Calculated properties

crystal, symmetry, system, observed, functional, remark, result
Rh₃Sn, No. 221, -, -, r²SCAN, -, volume per atom 15.1 Å^3/atom
Y4GeTe4, C2/m, "F on Te's site, site 4i at 0.4 0 0.6, in the growth that favours it most", -, r²SCAN+rVV10 with HSE06 band edges, -, defect formation energy of the +1 charge state for E_F at the valence band edge 0.83 eV; defect formation energy of the 0 charge state for E_F at the valence band edge 1.00 eV
Ba₂MgGa₂, No. 12, -, -, r²SCAN, -, imaginary part of the interband dielectric function at 0.5 eV 38; imaginary part of the interband dielectric function at 0.75 eV 28; imaginary part of the interband dielectric function at 1 eV 26; imaginary part of the interband dielectric function at 1.25 eV 21; imaginary part of the interband dielectric function at 1.5 eV 17; imaginary part of the interband dielectric function at 2 eV 17
2H-YCuO2, P63/mmc, Cl on O's site, -, r²SCAN with HSE06 band edges, -, transition level ε(+1/0) measured from the VBM 2.54 eV; transition level ε(+1/0) measured down from the CBM 1.41 eV; transition level ε(0/-1) measured from the VBM 2.73 eV; transition level ε(0/-1) measured down from the CBM 1.21 eV
CeAcB₁₂, No. 123, -, -, r²SCAN, -, Ce 5d projected DOS at the Fermi level (states/eV per Ce atom) 0.29; Ce 4f projected DOS at the Fermi level (states/eV per Ce atom) 1.02; Ac 6d projected DOS at the Fermi level (states/eV per Ac atom) 0.21; Ac 5f projected DOS at the Fermi level (states/eV per Ac atom) 0.098; B 2p projected DOS at the Fermi level (states/eV per B atom) 0.064
Cs₂Mg₂Po₃, No. 12, -, -, r²SCAN+rVV10, -, absolute value of the nuclear quadrupole coupling constant of magnesium 1.61 MHz; highest nuclear quadrupole resonance frequency of magnesium 0.447 MHz
CuAu-ordered GaAlAs2, P-4m2, "(001) surface, ending in half a plane of Ga over As, from the bulk band edges", -, r²SCAN, -, surface ionization energy 5.11 eV
Hf₂AuGa₂, No. 127, -, -, r²SCAN, "metallic, and in good metals electrons carry most of the heat", K/G 1.58; longitudinal wave speed c_L 4.53 km s⁻¹; speed of sound (transverse waves) 2.65 km s⁻¹; mean sound velocity v_m 2.94 km s⁻¹; θ_D 335 K; minimum lattice contribution to the thermal conductivity 0.80 W m-1 K-1
tetragonal BaWO₄, -, -, "static permittivity 8.1 (scheelite, ceramic, microwave frequency)", r²SCAN, -, static relative permittivity 8.7
BiGaSO₆, No. 149, -, -, PBEsol, -, bulk modulus B 165 GPa
Ni₂PtZn, No. 119, -, -, r²SCAN, -, reflectance at 450 nm 62 %; reflectance at 550 nm 66 %; reflectance at 633 nm 67 %; reflectance at 650 nm 67 %
ordered PtSe₁.₅Te₀.₅, No. 156, uniaxial [1-100] strain of +2%, -, optB88-vdW, -, theoretical band gap E_g 0.00 eV
CoCO₃, No. 167, -, "bulk modulus 125 GPa (calcite structure, powder, 300 K, high-pressure energy-dispersive XRD)", r²SCAN+U, -, bulk modulus B 134 GPa
La₂Pd₄CuSi₃, No. 115, -, -, r²SCAN, -, wavelength of the dip in reflectivity 580 nm; reflectivity at the bottom of the spectral dip 44 %
Ti₂CoAl₅, No. 123, pressurized to 4.5 GPa, -, PBEsol+DMFT, -, long-time d-shell moment in the paramagnet (maximum over sites) 0.452 μ_B; largest instantaneous d-shell moment m_inst 1.647 μ_B; ratio of the quasiparticle effective mass to the band mass 1.418
Zr₃GeO₈, No. 121, "Al atom occupying a Zr lattice site, 4d site at (0, 0.5, 0.25), at the chemical potential limit giving the lowest defect formation energy", -, r²SCAN with HSE06 band edges, further charges may be stable, defect formation energy of the +2 charge state for E_F at the valence band edge 0.46 eV; defect formation energy of the +1 charge state for E_F at the valence band edge 1.45 eV; defect formation energy of the -1 charge state for E_F at the valence band edge 3.30 eV
TlAsClF₃, No. 2, -, -, r²SCAN, -, principal component of the electric field gradient at the chlorine site -1.73 ×10²¹ V/m²; η of the EFG at Cl 0.52; absolute value of the nuclear quadrupole coupling constant of chlorine 3.42 MHz; highest nuclear quadrupole resonance frequency of chlorine 1.79 MHz
C₁₂H₁₆N₂NiO₈, No. 2, -, -, r²SCAN+rVV10, -, n(N 2p) per atom summed over filled states 3.6; occupied N 2p band centre relative to the VBM -5.16 eV; n(H 1s) per atom summed over filled states 0.5; occupied H 1s band centre relative to the VBM -6.97 eV; n(Ni 3d) per atom summed over filled states 8.2; occupied Ni 3d band centre relative to the VBM -1.40 eV
SrCa5P3At3, Cm, -, -, r²SCAN+D3(BJ), -, direction-averaged hole mass m_h (harmonic mean) 0.651 m_e
Er₂Co₇B₃, No. 191, -, -, r²SCAN, -, ΔE_hull 26 meV atom⁻¹; theoretical density 9.53 g cm⁻³; net non-4f magnetic moment 5.68 μB per formula unit
La2HfO4, Pbam, -, -, r²SCAN+rVV10, -, theoretical density 8.33 g cm⁻³; energy relative to competing phases 105 meV atom⁻¹; cohesive energy E_c 7.22 eV/atom; DOS(E_F) 0.03 per eV per atom
Rb2Ni(SeO4)2·6H2O, P21/c, -, -, r²SCAN+U, -, nearest-neighbour H–O distance 0.98 Å; nearest-neighbour Se–O distance 1.64 Å; nearest-neighbour Ni–O distance 2.03 Å; nearest-neighbour Rb–O distance 2.88 Å
V₂RuGa, No. 71, -, -, r²SCAN + spin-orbit coupling, -, vanadium orbital moment m_orb for S ∥ a -0.008 μ_B
MnPt(110)/cubic ZnS(110) interface, -, -, -, r²SCAN+rVV10, -, smallest cross-interface atomic separation 2.35 Å; interface dipole -0.0386 eV
wolframite-type ScTaO₄, -, Ta antisite on the Sc site, -, DD-RSH-CAM, -, transition level ε(+2/+1) measured from the VBM 5.12 eV; transition level ε(+2/+1) measured down from the CBM 1.95 eV; transition level ε(+1/0) measured from the VBM 5.71 eV; transition level ε(+1/0) measured down from the CBM 1.37 eV; transition level ε(0/-1) measured from the VBM 6.36 eV; transition level ε(0/-1) measured down from the CBM 0.72 eV
NbV₃C₂P₂, No. 156, -, -, r²SCAN, -, (ρλ)_max (worst transport axis) 14.2 ×10⁻¹⁶ Ω m²
Ba₃Lu₂Se₆, No. 139, -, -, PBEsol, -, theoretical band gap E_g 1.14 eV
Cu₅Au₂Ga, No. 139, -, -, r²SCAN, -, Fermi-level density of states g(E_F) in the presence of SOC 0.29 per eV per atom
Be4PoTe3, P-43m, interstitial H, -, "the study of a defect (r²SCAN, against HSE06's band edges)", -, "defect formation energy E_f (E_F at midgap, most favorable chemical potentials) 1.83 eV"
Heusler Pd2HfAl, Fm-3m, "Al and Pd on each other's sites, charge: 0", -, r²SCAN, -, formation energy of a close antisite pair 1.24 eV
TlPdTc2O8, P-1, -, -, r²SCAN, -, nearest-neighbour Tc–O distance 1.71 Å; nearest-neighbour Pd–O distance 2.05 Å; nearest-neighbour Tl–O distance 2.86 Å
Zr4PdPt, Cmmm, -, -, r²SCAN, -, lightness in the CIE L*a*b* color space 82; CIE a* 1; CIE 1976 b* coordinate 2; chroma C* 2